- Sc3CoC4 (Immm): r2SCAN shear modulus 132 GPa, Young's modulus 318 GPa, Poisson ratio 0.21, density 4.54 g/cm³, hydrostatic bulk modulus 183 GPa, universal anisotropy index 0.06
- Al₂IrFe (I4/mmm): r2SCAN shear modulus 97 GPa, Young's modulus 247 GPa
- BiLi₆RbO₆ (R-3m): r2SCAN shear modulus 53.9 GPa, Young's modulus 135 GPa, Poisson ratio 0.25, density 4.75 g/cm³, hydrostatic bulk modulus 89.1 GPa, universal anisotropy index 0.42
- Ba3Pd2Cu2 (C2/m): r2SCAN shear modulus 16.0 GPa, Young's modulus 41.5 GPa, Poisson ratio 0.30, density 6.29 g/cm³, hydrostatic bulk modulus 34.2 GPa, universal anisotropy index 0.13
- PtIr2TeSe5 (Pnma): r2SCAN shear modulus 38 GPa, Young's modulus 97 GPa
- NiCo₃Sc₂ (R-3m): r2SCAN shear modulus 61.3 GPa, Young's modulus 161 GPa, Poisson ratio 0.31, density 6.59 g/cm³, hydrostatic bulk modulus 139 GPa, universal anisotropy index 0.62
- Cr₂V₂C₃ (C2/m): r2SCAN shear modulus 137 GPa, Young's modulus 334 GPa, Poisson ratio 0.22, density 5.84 g/cm³, hydrostatic bulk modulus 199 GPa, universal anisotropy index 0.43
- Au2TaAl (P4mm): r2SCAN shear modulus 52.2 GPa, Young's modulus 142 GPa, Poisson ratio 0.36, density 14.9 g/cm³, hydrostatic bulk modulus 165 GPa, universal anisotropy index 0.35
- Lu₃As₂Se (Immm): r2SCAN+rVV10 shear modulus 64 GPa, Young's modulus 156 GPa
- CoMn₃Hf₂ (P6₃/mmc): r2SCAN shear modulus 83 GPa, Young's modulus 203 GPa
- GaIr₂Sc₄ (R-3m): r2SCAN shear modulus 40.0 GPa, Young's modulus 108 GPa, Poisson ratio 0.35, density 7.88 g/cm³, hydrostatic bulk modulus 120 GPa, universal anisotropy index 0.38
- La₂C₃N₆ (C2/m): r2SCAN shear modulus 30 GPa, Young's modulus 80 GPa
- EuNi2Ga3 (Cmcm): r2SCAN shear modulus 51.2 GPa, Young's modulus 131 GPa
- stishovite (SiO2) (P42/mnm): r2SCAN shear modulus 226 GPa, Young's modulus 546 GPa, Poisson ratio 0.21, density 4.27 g/cm³, hydrostatic bulk modulus 303 GPa, universal anisotropy index 0.64; vs experiment: shear modulus 220 GPa (stishovite), Young's modulus 536.2 GPa (stishovite), Poisson's ratio 0.217 (single crystal, Hill average of measured single-crystal constants), density 4.28 g/cm³ (stishovite, ambient conditions), bulk modulus 316 GPa (stishovite, adiabatic)
- NdScSi (I4/mmm): r2SCAN shear modulus 48.7 GPa, Young's modulus 119 GPa, Poisson ratio 0.22, density 4.91 g/cm³, hydrostatic bulk modulus 71.7 GPa, universal anisotropy index 0.24
- ZnCu₂PtSc₄ (R-3m): r2SCAN shear modulus 47.5 GPa, Young's modulus 124 GPa, Poisson ratio 0.30, density 6.72 g/cm³, hydrostatic bulk modulus 103 GPa, universal anisotropy index 0.43
- IrCoTiHf (F-43m): r2SCAN shear modulus 77.5 GPa, Young's modulus 205 GPa, Poisson ratio 0.32, density 12.7 g/cm³, hydrostatic bulk modulus 191 GPa, universal anisotropy index 0.03
- orthorhombic Mo₃Sc₂O₁₂: r2SCAN shear modulus 23.7 GPa, Young's modulus 57.4 GPa, Poisson ratio 0.21, density 3.06 g/cm³, hydrostatic bulk modulus 29.5 GPa, universal anisotropy index 0.97
- Ca₂BaSbAs (P4mm): r2SCAN+rVV10 shear modulus 9.5 GPa, Young's modulus 25.6 GPa, Poisson ratio 0.35, density 3.49 g/cm³, hydrostatic bulk modulus 27.3 GPa, universal anisotropy index 2.8
- Rh₅Ta (Cmmm): r2SCAN shear modulus 150 GPa, Young's modulus 381 GPa, Poisson ratio 0.27, density 13.5 g/cm³, hydrostatic bulk modulus 277 GPa, universal anisotropy index 0.37
- NaCa2Si3O8(OH) (P-1): r2SCAN shear modulus 50.0 GPa, Young's modulus 127 GPa, Poisson ratio 0.27, density 2.88 g/cm³, hydrostatic bulk modulus 90.9 GPa, universal anisotropy index 1.0; vs experiment: density 2.9 g/cm³ (pectolite)
- C₃H₁₄Cl₅N (Cc): r2SCAN+rVV10 shear modulus 4.4 GPa, Young's modulus 11.4 GPa, Poisson ratio 0.29, density 1.45 g/cm³, hydrostatic bulk modulus 9.1 GPa, universal anisotropy index 0.48
- NbCr₂O₆ (P4₂/mnm): r2SCAN shear modulus 114 GPa, Young's modulus 294 GPa
- ReWTaHf₃B₄ (Pm): r2SCAN shear modulus 185 GPa, Young's modulus 445 GPa